Calculated properties

| formula | symmetry | system | experiment | method | remark | result |
|---|---|---|---|---|---|---|
| triclinic Mo16YO44 | No. 1 | - | - | HSE06 | - | largest absolute integrated magnetization in any Mo atomic sphere 1.22 Bohr magnetons; largest absolute integrated magnetization in any O atomic sphere 0.14 Bohr magnetons |
| rhombohedral PtSn2Se6 | No. 148 | two-dimensional (2D) nanosheet, 1-layer | - | HSE06 | doubtful | hole effective mass m_h* harmonically averaged over directions 0.641 m_e |
| Pnma GeS(100) on C2/m MgV2O6(10-1) | - | - | - | r²SCAN+rVV10 with HSE06 band edges | - | valence band offset E_v(GeS) − E_v(MgV2O6) 3.10 eV; conduction band offset E_c(GeS) − E_c(MgV2O6) 0.80 eV |
| trigonal ZrLiSe2 | No. 164 | -0.75% axial strain in the [0001] direction | - | PBEsol | - | electronic density of states near the Fermi level (within about 0.2 eV) 0.391 states/eV per atom; average v_F 5.363 10⁵ m/s; E(ε) − E(0) 0.297 meV atom⁻¹; uniaxial stress (+ tensile, − compressive) -0.621 GPa |
| monoclinic AlPd6Ba2Ge | No. 12 | - | - | r2SCAN | - | absorption cross section per unit volume of a small sphere in water from 400 to 700 nm 18 μm²/μm³; absorption cross section per unit volume of a small sphere in water from 700 to 1350 nm 6.4 μm²/μm³ |
| monoclinic zirconium dioxide | No. 14 | Mg_Zr-Sc_Zr pair | - | PBE0 | the host may rearrange around Mg_Zr–Sc_Zr(0) | acceptor ionization energy (0/1−) 1.59 eV |
| HfNbCu2Sn4 | P4mm | - | - | r2SCAN | - | unscreened free-carrier plasma energy ħω_p 2.64 eV; minimum Drude plasma frequency over polarization directions 1.90 eV; lowest plasmon energy 15.92 eV; total solar absorptance of an opaque surface 43 %; light transmittance τ_v of a 10 nm layer 17 %; width of the hyperbolic frequency range 0.00 eV |
| tetragonal Zn5Au4Ta | No. 123 | - | - | r2SCAN | - | modulus of elasticity in shear 36.6 GPa; Young's modulus 101 GPa; negative ratio of transverse to axial strain 0.38; calculated density 13.8 g/cm^3; bulk modulus of elasticity 144 GPa; universal anisotropy index A^U 1.6 |
| hexagonal SnCeNa | No. 194 | - | - | r2SCAN | - | mean atomic volume 29.7 A^3/atom |
| orthorhombic RhIrSr2N2 | No. 47 | - | - | rMS-RPBEl | - | E_form -0.38 eV per atom |
| orthorhombic In2Au8Mg | No. 71 | - | - | r2SCAN | - | magnitude of C_Q(In) 134 MHz; In NQR frequency ν_NQR (highest line) 22.3 MHz |
| pilsenite (Bi4Te3) | No. 166 | - | volume 34.22 Å³/atom (diffraction) | LDA | - | mean atomic volume 32.9 A^3/atom |
| triclinic NpPbLi2Cl8 | No. 2 | - | - | r²SCAN+U | - | calculated smallest direct gap 1.96 eV; calculated electronic band gap E_g with SOC included 1.93 eV |
| tetragonal Hg2ZrSb | No. 119 | under biaxial strain of -0.8% in the (001) plane | - | HSE06 | - | mean atomic volume 22.0 A^3/atom |
| monoclinic Zn2IrY8 | No. 12 | - | - | r2SCAN | - | resistivity–mean free path product along the worst axis 42.5 ×10⁻¹⁶ Ω m²; degree of spin polarization of the current 12 % |
| orthorhombic IrCoCrMo | No. 47 | - | - | r2SCAN | - | mean atomic volume 13.2 A^3/atom |
| orthorhombic NbZr5 | No. 65 | - | - | r2SCAN | - | Zr 4d PDOS per atom integrated over occupied states 3.1; band center ε_4d − E_F of occupied Zr states -1.30 eV; Nb 4d PDOS per atom integrated over occupied states 4.5; band center ε_4d − E_F of occupied Nb states -1.19 eV |
| Fe14AlSn | Cmmm | +2% biaxial strain in the (010) plane | - | r2SCAN | - | net magnetic moment μ 2.31 μB per atom |
| rhombohedral ScH2Br | No. 166 | - | - | r²SCAN+rVV10 | - | density of states effective mass for electrons 3.1 m_e; CB effective density of states at 300 K 1.3e+20 cm^-3; splitting between the lowest and second-lowest conduction bands 0.22 eV; effective mass of a hole (m*_h) 0.11 m_e; density of states effective mass of holes 0.30 m_e; N_V (300 K) 4.1e+18 cm^-3 |
| tetragonal AgSrBaSbO6 | No. 82 | - | - | HSE06 | - | calculated band-gap energy 2.24 eV |
| cubic SnZnPdRh | No. 216 | - | - | r2SCAN | - | absorption cross section per unit volume of a small sphere in water from 400 to 700 nm 23 μm²/μm³; absorption cross section per unit volume of a small sphere in water from 700 to 1350 nm 9.2 μm²/μm³ |
| cubic CuRbH2 | No. 227 | - | - | MN12-L | - | m_e* 0.25 m_e |
| VCo5Ni6 | Immm | - | - | r2SCAN | - | E_form -0.04 eV per atom |
| tetragonal InPt6Nb | No. 123 | - | - | r2SCAN | - | absorption cross section per unit volume of a small sphere in water from 400 to 700 nm 7.8 μm²/μm³; absorption cross section per unit volume of a small sphere in water from 700 to 1350 nm 2.3 μm²/μm³ |
| Dion–Jacobson layered perovskite Nb2BiCsO7 | - | - | - | r2SCAN | - | Cs 5p PDOS per atom integrated over occupied states 6.0; VBM-referenced center of mass of the occupied Cs 5p partial DOS -6.30 eV; Bi 6s PDOS per atom integrated over occupied states 1.8; VBM-referenced center of mass of the occupied Bi 6s partial DOS -7.64 eV; Bi 6p PDOS per atom integrated over occupied states 1.3; VBM-referenced center of mass of the occupied Bi 6p partial DOS -3.23 eV |
| cubic Ni4LaSr | No. 216 | - | - | r2SCAN | - | e-ph coupling constant 0.625; conduction-electron mean free path at 300 K 3.033 nm |
| monoclinic AsTeSe(11-2) slab | No. 12 | outermost layer AsTeSe, subsurface AsTeSe | - | r²SCAN+rVV10 | - | outward shift δz of outer Se atoms with respect to mid-slab -0.04 Å; outward shift δz of outer As atoms with respect to mid-slab -0.23 Å; outward shift δz of outer Te atoms with respect to mid-slab 0.01 Å |
| Heusler SnHfRu2 | No. 225 | - | - | MACE-MPA-0 (a learned potential that was trained on PBE), at its own relaxed structure and not DFT's | - | E_form -0.64 eV per atom |
| orthorhombic Bi3Sr | No. 71 | - | - | r²SCAN+rVV10 | - | electronic DOS at the Fermi energy 0.49 per eV per atom |
| K2Sn2O3 | Pmmn | - | - | HSE06 | - | calculated band-gap energy 1.76 eV |
| tetragonal PtRh2V | No. 123 | - | - | r2SCAN | - | largest sphere-integrated spin magnetisation 0.89 Bohr magnetons |
| trigonal IrPdLiF6 | No. 163 | - | - | r2SCAN | - | Pd 4d PDOS per atom integrated over occupied states 8.4; VBM-referenced center of mass of the occupied Pd 4d partial DOS -2.28 eV; Ir 5d PDOS per atom integrated over occupied states 6.9; VBM-referenced center of mass of the occupied Ir 5d partial DOS -1.98 eV; F 2p PDOS per atom integrated over occupied states 5.6; VBM-referenced center of mass of the occupied F 2p partial DOS -5.27 eV |